DFT results

According to PBE+D3, CuAu-ordered GaAlN2 (under biaxial strain of +1% in the (001) plane, other dimensions fixed) has a calculated E_gap of 2.64 eV.

At the r2SCAN level, yuanjiangite (AuSn) ((11-20) in-plane biaxial strain of +2%) shows a density of states within about 0.2 eV of the Fermi energy of 0.318 states/eV per atom, a mean Fermi speed of 11.70 10⁵ m/s, an E_strained − E_unstrained of 4.547 meV/atom and an avg. in-plane stress (+ = tension) of 1.663 GPa.

At the PBE+D3 level, Ga2B3N4As [R3m, #160] (remark: doubtful: it includes the strain energy of another functional's geometry) shows an E_form of -0.54 eV per atom.

According to the RPA on formation and cohesion (on r2SCAN's orbitals), Li2AgSn [Fm-3m, #225] has an E_coh (RPA) of 2.51 eV per atom.

At the PBEsol level, fluorite-type NbH2 [Fm-3m, #225] (under uniaxial strain of +2.4% in the [001] direction) shows a density of states within about 0.2 eV of the Fermi energy of 0.330 states/eV per atom, a mean Fermi speed of 5.439 10⁵ m/s, an intraband plasma frequency ω_p (isotropic average) of 5.981 eV, an intraband plasma energy for polarisation parallel to the basal plane of 5.829 eV, a c-axis unscreened plasma energy of 6.273 eV and an orientation-averaged ρλ product of 8.122 10⁻¹⁶ Ω m².

At the r2SCAN+rVV10 level, Li4CrSe2Br3 [P-3m1] (remark: the magnetic order is undecided) shows a magnetization M of 0.30 Bohr magnetons per atom.

At the HSE06 level, CaAlSiN3 [Cc, #9] shows a calculated minimum direct energy gap of 4.76 eV. In experiments on CaAlSiN3 (alloy, Cmc21), the band gap is 5.0 eV.

At the r2SCAN level, ZrNbSi2 [R-3m, #166] shows a lowest optical-branch frequency at the BZ center (negative for an imaginary mode) of 161.2 cm⁻¹.

According to PBEsol, at 300 K with vibrations, ErMgGa3 [Imma, #74] has a finite-temperature volume V at 300 K (DFT-PBEsol, vibrations included) of 18.85 Å³/atom.

According to PBE0@PBE, β-Ag2HgI4 has a calculated minimum direct band gap of 2.918 eV. In the lab, Ag2HgI4 (I-4) shows a band gap of 2.45 eV (nanostructure, diffuse reflectance).

According to r2SCAN, PbBe2TiO5 [R3m, #160] has a calculated density of 6.18 g/cm^3, an energy relative to the most stable decomposition products of 120 meV/atom and a crystal binding energy relative to isolated atoms of 5.87 eV per atom.

According to PBEsol, CsCuS2 [Cmcm, #63] has a cell volume per atom of 34.1 Å³/atom.

According to r2SCAN+rVV10, Na4O(O2) [P2/m, #10] has an E_form of -1.25 eV per atom.

According to HSE06, BiBr3 [P2_1/c, #14] has a calculated minimum direct energy gap of 3.47 eV.

According to r2SCAN, Ni11Be9 [C2/m] has a calculated density of 6.78 g/cm^3, a crystal binding energy relative to isolated atoms of 4.66 eV per atom and a density of states at the Fermi level of 0.373 per eV per atom.

According to r2SCAN, LiTlO2 [I4_1/amd, #141] has a high-frequency relative permittivity of 5.95, a minimum optical vibrational frequency of 38 cm⁻¹, a max. Gamma-point phonon frequency (incl. LO/TO splitting) of 548 cm⁻¹ and an in-phase vibration frequency of Li and its periodic replicas of 241 cm⁻¹.